## 1T-VSe2
rVV10 results
K0: 37 GPa
lab value: bulk modulus 46.5 GPa (1T trigonal, 300 K, high-pressure powder x-ray diffraction)

## Y2Zn2Cu (space group C2/m)
LDA results
formation energy per atom: -0.3 eV per atom

## FeSO4 (space group Pnma), (100) surface, ending in half a plane of Fe over 3 O
r²SCAN+U results
outward relaxation of surface Fe atoms relative to the slab center: -1.00 Å

## Y4SnGe2 (space group I-42d)
r2SCAN results
K0: 68 GPa

## WTa5 (space group P-3m1)
SevenNet-0 (machine-learned potential) results
formation energy per atom: -0.1 eV per atom

## CdS (space group R3m), (11-20) facet, CdS termination above CdS, from the bulk band edges
HSE06 results
surface ionization potential (IP): 6.7 eV
lab value: CdS (P63mc): surface ionisation energy 7.21 eV

## chalcopyrite CaGeN2, (100) facet, N termination above half a plane of N and Ca2Ge2, from the bulk band edges
HSE06 results
surface EA: 1.4 eV

## YCu3Co4O12 (space group Im-3)
r²SCAN+U results
average self-force constant of Y: 170 N/m
average self-force constant of Cu: 397 N/m
average self-force constant of Co: 447 N/m
average self-force constant of O: 273 N/m